{"formula": "Au4Y3Gd", "sg": "Pm, no. 6", "xc": "r2SCAN meta-GGA", "mean Bader charge (Gd) [e]": 1.56, "mean Bader charge (Y) [e]": 1.73, "mean Bader charge (Au) [e]": -1.69}
{"formula": "CaAg2SiSSe3", "sg": "Cm, no. 8", "xc": "r2SCAN meta-GGA", "mean electron effective mass [electron masses]": 0.21}
{"formula": "CdIn2TiO6", "sg": "R3", "case": "(10-14) surface", "xc": "r2SCAN meta-GGA", "surface energy [J/m²]": 1.2}
{"formula": "germanium disulphide (GeS2)", "sg": "Fdd2, no. 43", "case": "(100) surface, 9.2-Å-thick slab", "xc": "DFT (PBEsol)", "surface electron affinity [eV]": 4.1}
{"formula": "HfCu2TeSeS", "sg": "C2/m, no. 12", "xc": "r2SCAN meta-GGA", "field gradient Vzz (Se) [×10²¹ V/m²]": -12.7, "field gradient's asymmetry (Se)": 0.39, "field gradient Vzz (S) [×10²¹ V/m²]": 4.19, "field gradient's asymmetry (S)": 0.41, "quadrupole coupling size (S) [MHz]": 7.02, "highest NQR line (S) [MHz]": 3.61}
{"formula": "α-bismuth sesquioxide", "sg": "P2_1/c, no. 14", "case": "using the r²SCAN-relaxed structure", "xc": "GLLB-SC", "theoretical least direct gap [eV]": 4.33, "observed": "Bi2O3 (β, tetragonal, P-421c): band gap = 2.58 eV"}
{"formula": "NbRbFr2Te4", "sg": "I-42m, no. 121", "xc": "r2SCAN+rVV10", "mean Bader basin volume (Fr) [Å³]": 45.8, "mean Bader basin volume (Rb) [Å³]": 32.3, "mean Bader basin volume (Nb) [Å³]": 18.6, "mean Bader basin volume (Te) [Å³]": 57.7}
{"formula": "LuH2Br", "sg": "R-3m, no. 166", "xc": "r2SCAN+rVV10", "hole mass (in the ab plane) [m_e]": 0.17, "hole mass (along c) [m_e]": 17}
{"formula": "BiBa2SbO6", "sg": "R-3, no. 148", "case": "P = 2 GPa", "xc": "r2SCAN meta-GGA", "lattice constant a [Å]": 6.053, "lattice constant c [Å]": 14.65, "density [g/cm³]": 7.518, "mean distance to the nearest neighbour [Å]": 2.176, "mean distance from the Ba site to its 6 nearest neighbours [Å]": 2.869, "observed": "BiBa2SbO6 (R-3) at ambient pressure: a = 6.057, c = 14.781 Å (diffraction)"}
{"formula": "Ba7Bi4O", "sg": "C2/m", "case": "electrons", "xc": "r2SCAN + SOC", "remark": "The undoped crystal's own electrons and holes change the coefficient by 10 μV/K or more up to 10¹⁸ per cm³ at 900 K, and the second set's often at heavier doping and lower temperature too. Those values hang on the gap, and on giving electrons and holes the same relaxation time. r2SCAN usually makes a gap too narrow. HSE06 gives these bands a gap of 1.09 eV", "Seebeck coefficient at 300 K (doping 1e+18 per cm³) [μV/K]": -594, "Seebeck coefficient at 300 K (doping 1e+19 per cm³) [μV/K]": -396, "Seebeck coefficient at 300 K (doping 1e+20 per cm³) [μV/K]": -208, "Seebeck coefficient at 300 K (doping 1e+21 per cm³) [μV/K]": -54}
{"formula": "Ga9Ir3Ca2", "sg": "C2/c, no. 15", "xc": "r2SCAN meta-GGA", "volume [Å³ per atom]": 17}
{"formula": "Ba3Er2Cu2PtO10", "sg": "C2/m", "xc": "r2SCAN meta-GGA", "rms displacement at 298 K (O, a) [Å]": 0.083, "rms displacement at 298 K (O, b) [Å]": 0.086, "rms displacement at 298 K (O, c) [Å]": 0.084}
{"formula": "Au5Mg", "sg": "C2/m, no. 12", "xc": "r2SCAN meta-GGA", "interband ε2 (3 eV)": 8.3, "interband ε2 (5 eV)": 4.5}
{"formula": "Sn2Ni3CuS8", "sg": "Imm2, no. 44", "xc": "r2SCAN meta-GGA", "states at Fermi level with spin-orbit coupling [per eV per atom]": 0.42}
{"formula": "Sr4LiSi4N8F", "sg": "P4nc, no. 104", "xc": "r2SCAN meta-GGA", "highest polar longitudinal frequency [cm-1]": 1116}
{"formula": "moly disulfide (MoS2)", "sg": "P6_3/mmc, no. 194", "xc": "QSGW with the vertex", "band gap by QSGW with the vertex [eV]": 1.21, "least direct gap by QSGW with the vertex [eV]": 2.21}
{"formula": "I41/a SrAu2O4(112) on C2/c Y2SiO5(20-1)", "xc": "r2SCAN+rVV10 with HSE06 band edges", "valence offset (film less substrate) [eV]": 0.77, "conduction offset (film less substrate) [eV]": -2.66}
{"formula": "TcNa3O4", "sg": "P2/c, no. 13", "xc": "r2SCAN meta-GGA", "mean Bader charge (Na) [e]": 0.87, "mean Bader charge (Tc) [e]": 2.27, "mean Bader charge (O) [e]": -1.22}
{"formula": "ordered Mg0.2Zn0.8Te", "sg": "P3m1, no. 156", "xc": "Boltzmann equation in the hybrid HSE06", "ratio of the best direction's lattice thermal conductivity to the worst's at 300 K by the Boltzmann equation in HSE06": 1.57, "lattice thermal conductivity in HSE06 at 300 K in the worst direction [W/(m K)]": 7.40, "mean width of the phonons, as a share of their frequency, at 300 K by the Boltzmann equation in HSE06 [%]": 1.00, "mean lattice thermal conductivity at 300 K by the Boltzmann equation in HSE06 [W/(m K)]": 10.20}
{"formula": "IrNi4Y2Ge3", "sg": "P-4m2, no. 115", "xc": "r2SCAN meta-GGA", "shear modulus [GPa]": 42.6, "Young's modulus [GPa]": 117, "Poisson ratio": 0.37, "density [g/cm³]": 8.67, "hydrostatic bulk modulus [GPa]": 146, "universal anisotropy index": 0.45}
{"formula": "AlNi2V(110) surface", "sg": "P4/mmm, no. 123", "case": "7.5-Å-thick slab", "xc": "HSE06 hybrid DFT", "remark": "doubtful: the cells may be in different spin or electronic states, so their differences needn't come from the stated change", "work function [eV]": 4.6}
{"formula": "Pt2MnHf", "sg": "P4/mmm, no. 123", "xc": "r2SCAN meta-GGA", "resistivity times mean free path along worst axis [×10⁻¹⁶ Ω m²]": 25.8, "spin polarisation of current [%]": -16}
{"formula": "Au2BaGeSe4", "sg": "I222, no. 23", "xc": "r2SCAN+rVV10", "bulk over shear modulus": 3.28, "longitudinal sound speed [km/s]": 2.63, "transverse sound speed [km/s]": 1.23, "mean sound speed [km/s]": 1.38, "Debye temperature [K]": 136, "minimum lattice thermal conductivity [W/(m K)]": 0.31}
{"formula": "lanthanum tantalum oxynitride (LaTaON2)", "sg": "P2_1/c, no. 14", "xc": "r2SCAN meta-GGA", "mean Bader basin volume (La) [Å³]": 18.0, "mean Bader basin volume (Ta) [Å³]": 9.5, "mean Bader basin volume (O) [Å³]": 12.0, "mean Bader basin volume (N) [Å³]": 13.4}
{"formula": "ordered Ga0.75Al0.25P", "sg": "I-42m, no. 121", "case": "V_P", "xc": "r2SCAN with HSE06 band edges", "remark": "further charges may be stable", "transition level above valence band (+3/+1) [eV]": 0.16, "transition level below conduction band (+3/+1) [eV]": 2.13, "transition level above valence band (+1/0) [eV]": 1.29, "transition level below conduction band (+1/0) [eV]": 0.99, "transition level above valence band (0/-1) [eV]": 1.31, "transition level below conduction band (0/-1) [eV]": 0.98}
{"formula": "Zn3Fe13", "sg": "Pm-3m, no. 221", "xc": "r2SCAN meta-GGA", "theoretical band gap [eV]": 0.0}
{"formula": "CrAlMg14O16", "sg": "Pmmm, no. 47", "xc": "r2SCAN+U", "mean Bader charge (Mg) [e]": 1.74, "mean Bader charge (Al) [e]": 2.57, "mean Bader charge (Cr) [e]": 0.91, "mean Bader charge (O) [e]": -1.74}
{"formula": "Ba2RuN2", "sg": "I4/mmm", "xc": "r2SCAN meta-GGA", "elastic constant (C11) [GPa]": 97.3, "elastic constant (C12) [GPa]": 41.9, "elastic constant (C13) [GPa]": 40.0, "elastic constant (C33) [GPa]": 114, "elastic constant (C44) [GPa]": 17.0, "elastic constant (C66) [GPa]": 41.0}
{"formula": "spinel Ti2LiO4", "sg": "Fd-3m, no. 227", "xc": "rVV10", "remark": "the same as without the splitting, since it is a metal in rVV10", "highest phonon at Γ with LO-TO splitting [cm⁻¹]": 613}
{"formula": "Cu2PbBaF8", "sg": "I422, no. 97", "xc": "r2SCAN meta-GGA", "sizes of spin moments (with spin-orbit coupling, Cu) [μB]": 0.75}
{"formula": "SnAl5CaBa4", "sg": "P-6m2, no. 187", "xc": "r2SCAN meta-GGA", "field gradient Vzz (Ca) [×10²¹ V/m²]": -0.86, "field gradient's asymmetry (Ca)": 0.00, "quadrupole coupling size (Ca) [MHz]": 0.851, "highest NQR line (Ca) [MHz]": 0.182, "field gradient Vzz (Sn) [×10²¹ V/m²]": -3.77, "field gradient's asymmetry (Sn)": 0.00}
{"formula": "Cu2InAlS4", "sg": "I-42m", "xc": "r2SCAN meta-GGA", "remark": "signs depend on the cell's orientation", "ions' part of the Pockels coefficient (r41) [pm/V]": 1.18, "ions' part of the Pockels coefficient (r63) [pm/V]": 0.15}